First-principles data

r2SCAN+rVV10 gives an orthorhombic red lead (100)/tetragonal AlInAs2(100) [zincblende (110)] stack a work of separation of 1.58 J/m², a shortest distance across of 1.71 Å and an interface dipole of 0.41 eV.
BLYP predicts that a (001)-oriented surface of CaCu4P2 (space group P42/mnm, no. 136) (thickness t = 7.5 Å) (remark: doubtful) has a work function of 3.90 eV.
HSE predicts that the point defect Ru_Nb⁰ in Nb2Ru2Au (space group P4/mbm, no. 127) (30-site supercell) has a density of states within about 0.4 eV of the Fermi level of 0.498 states/eV per atom.
r2SCAN+rVV10 gives BaAu6Bi2 (space group Immm, no. 71) a width of hyperbolic range of 0.00 eV and a mean interband ε2 from 800 to 2500 nm of 29.
PET-OMat-S (machine-learned potential) gives ZrTiAg (space group I4mm, no. 107) (under uniaxial strain of -2% in the [100] direction) a volume of 19.2 Å³/atom.
r2SCAN+D3(BJ) gives NbPtS2Se2 (space group Pm) (at 4 GPa) a density of states within about 0.2 eV of the Fermi level of 0.433 states/eV per atom.
PET-OMat-S (machine-learned potential) gives HfZrSi (space group P63/mmc, no. 194) an energy of formation of -0.53 eV/atom.
r²SCAN gives Ag3CuSe2 (space group R-3m, no. 166) an energy of formation of 0.01 eV/atom.
r2SCAN with HSE06 band edges gives a Re3B/cadmium sulfide (0001) Schottky junction (remark: this method failed its lab check) an electron barrier of -0.23 eV and a hole barrier of 2.39 eV.
r2SCAN+rVV10 gives NaAu3TiSe4 (space group P-43m, no. 215) a distance to the next valence band of 0.00 eV.
r2SCAN+U gives holmium chromate (space group I4122, no. 98) (remark: 4f levels left out; 4f moments left out) a gap slope with pressure of 1.8 meV/GPa, a calculated gap slope with log volume of -0.26 eV, a calculated least direct gap slope with log volume of 0.15 eV, a log moment slope with log volume of 0.39 and a hydrostatic bulk modulus of 143 GPa.
r²SCAN gives Sr3La2N4 (space group C2/m, no. 12) an energy of formation of -1.00 eV/atom.
vdW-DF-cx gives Sn5Te6 (space group R-3m, no. 166) a density of states within about 0.4 eV of the Fermi level of 0.465 states/eV per atom.
r2SCAN+rVV10 gives AuGeF6 (space group P-1, no. 2) an elastic constant (C11) of 91.1 GPa, an elastic constant (C12) of 14.6 GPa, an elastic constant (C13) of 36.7 GPa, an elastic constant (C22) of 47.0 GPa, an elastic constant (C23) of 23.8 GPa and an elastic constant (C33) of 61.9 GPa.
HSE06+SOC gives Ba2Ca2BiAsO (space group I4mm, no. 107) a undoped Seebeck coefficient (a, 600 K) of 4 μV/K, a undoped Seebeck coefficient (a, 900 K) of 2 μV/K, a undoped Seebeck coefficient (c, 300 K) of -484 μV/K, a undoped Seebeck coefficient (c, 600 K) of -370 μV/K and a undoped Seebeck coefficient (c, 900 K) of -294 μV/K.
a Pourbaix diagram (r2SCAN, with tabulated energies of ions and oxides) gives YScMg14 (space group Cm) (pH: 7) a driving force to decompose in water at pH 7 and 0 V of 4.44 eV per atom, a share of its atoms other than O and H that dissolve or leave as gas at pH 7 and 0 V of 94 % and a volume of the solids with oxygen that it turns into at pH 7 and 0 V, over its own of 0.1.
HSE gives O_i in a-O0.5714In0.1429Ga0.1429Zn0.1429 (mean over sites) (remark: this method failed its lab check; a learned potential made the glass) a transition level above valence band (0/-2) of 1.74 eV and a transition level below conduction band (0/-2) of 0.95 eV.
r²SCAN predicts that Mg5ZnO6 (space group C2/m, no. 12) has an electron Frohlich coupling of 1.70, an electron polaron binding of 144 meV, an electron polaron mass of 0.49 m_e, a hole Frohlich coupling of 3.71, a hole polaron binding of 325 meV and a hole polaron mass of 4.5 m_e.
r²SCAN gives thorium tetraboride (space group P4/mbm, no. 127) an electrons per atom (filled shells, Th 6d) of 2.3, a band centre from the Fermi level (filled shells, Th 6d) of -4.36 eV, an electrons per atom (filled shells, Th 5f) of 0.7, a band centre from the Fermi level (filled shells, Th 5f) of -2.38 eV, an electrons per atom (filled shells, B 2p) of 2.3 and a band centre from the Fermi level (filled shells, B 2p) of -5.26 eV.
r2SCAN+U predicts that cobalt metaborate (space group C2/c, no. 15) has an elastic constant (C44) of 153 GPa, an elastic constant (C55) of 101 GPa, an elastic constant (C66) of 77.0 GPa, an elastic constant (C15) of -9.6 GPa, an elastic constant (C25) of -25.8 GPa and an elastic constant (C35) of -48.4 GPa.
r²SCAN gives Ag6PdF12 (space group R-3) an elastic constant (C11) of 78.7 GPa, an elastic constant (C12) of 55.4 GPa, an elastic constant (C13) of 57.6 GPa, an elastic constant (C33) of 95.3 GPa, an elastic constant (C44) of 11.1 GPa and an elastic constant (C14) of 0.2 GPa.
PET-OMat-S (machine-learned potential) predicts that V7W (space group I4/mmm, no. 139) has a shear modulus (Hill average) of 23.48 GPa, a Young's modulus (Hill average) of 67.49 GPa, an elastic constant C11 of 209.8 GPa, an elastic constant C12 of 183.1 GPa, an elastic constant C13 of 144.3 GPa and an elastic constant C33 of 252.1 GPa.
r2SCAN+rVV10 gives LaPoCl (space group P4/nmm) a nearest neighbours (La–Cl) of 3.03 Å and a nearest neighbours (La–Po) of 3.40 Å.
r²SCAN predicts that Pd2Cu9Au (space group P4/mmm) has a mean Bader charge (Pd) of -0.40 e, a mean Bader charge (Cu) of 0.15 e and a mean Bader charge (Au) of -0.57 e.
r2SCAN+rVV10 gives Ca3Au2Sb2 (space group C2/m, no. 12) a states at the Fermi level of 0.32 per eV per atom.
G₀W₀@r2SCAN predicts that InBrF2 (space group P3221) has a calculated band gap by G0W0 of 4.14 eV.
r2SCAN+rVV10 predicts that C12H12Br3N2Sb (space group P-1) has a bulk over shear modulus of 2.53, a longitudinal sound speed of 3.13 km/s, a transverse sound speed of 1.59 km/s, a mean sound speed of 1.78 km/s, a Debye temperature of 228 K and a minimum lattice thermal conductivity of 0.65 W/(m K).
r²SCAN predicts that LaIrGe3 (space group I4mm, no. 107) has a superconducting temperature at other mu star (0.10) of 0.19 K and a superconducting temperature at other mu star (0.16) of 0.00 K.
r²SCAN gives Y2Zn16Ga (space group R3m, no. 160) a shear modulus of 64.4 GPa, a Young's modulus of 157 GPa, a Poisson ratio of 0.22, a density of 7.28 g/cm³, a hydrostatic bulk modulus of 94.7 GPa and a universal anisotropy index of 0.02.
r2SCAN+U predicts that ZnNi4O5 (space group C2/m, no. 12) has an electron mass (at 16° from the normal to the bc plane) of 0.31 m_e, an electron mass (along b) of 0.31 m_e and an electron mass (at 16° from c) of 0.31 m_e.
r2SCAN+rVV10 with HSE06 band edges gives the point defect V_Te in AgIn2SbTe2 (space group Cmc21, no. 36) a unpaired electrons (charge 0) of 0.00, a unpaired electrons (charge -1) of 1 and a unpaired electrons (charge -2) of 0.00.
r2SCAN+rVV10 gives Cmc21 Bi2GeO5(110) on P4mm BaTiO3(110) a work of separation of 1.20 J/m², a shortest distance across of 2.11 Å and an interface dipole of -0.0878 eV.